Formula; Symmetry; System; Method; Remark; net magnetic moment μ [μB per atom]; measured
CuCdAlTe3; C2221; -; r²SCAN+rVV10; -; 0.0; -
Mn2GaSn; P4/mmm, #123; -; r2SCAN; -; 0.0; -
MoI2; Cmce; -; PBEsol; -; 0.0; -
MgNiGeO4; Imma; -; r²SCAN+U; -; 0.0; -
FeCo2Ge; P4/mmm, #123; +1.6% biaxial strain in the (001) plane, other dimensions held; r2SCAN; -; 1.5; unstrained FeCo2Ge (full-Heusler, Fm-3m): saturation moment per atom = 1.385 μB
LaAuSn; P63mc, #186; -; r2SCAN; -; 0.0; -
CuAuSe; I41/a, #88; -; r²SCAN+rVV10; -; 0.0; -
Ba4Ta2O9; P63/m; -; r2SCAN; -; 0.0; -
Ti2AgAl3; R-3m, #166; -; r2SCAN; -; 0.3; -
TiNi4Rh; F-43m, #216; -; r2SCAN; -; 0.3; -
VCo5Ga6; Immm, #71; +3% biaxial strain in the (010) plane, other dimensions held; PBEsol; -; 0.3; -
Ba2Sm2Mn4O11; P2, #3; -; r2SCAN; 4f moments left out; 0.8; -
La2Cu2O5; Pbam, #55; -; r²SCAN+U; -; 0.0; -
RbOsF6; R-3m, #166; -; r2SCAN; -; 0.4; -
HgIn4Te3; P2/c, #13; -; HSEsol; -; 0.0; -
cubic perovskite potassium manganese chloride; -; -; r²SCAN+U; -; 0.0; -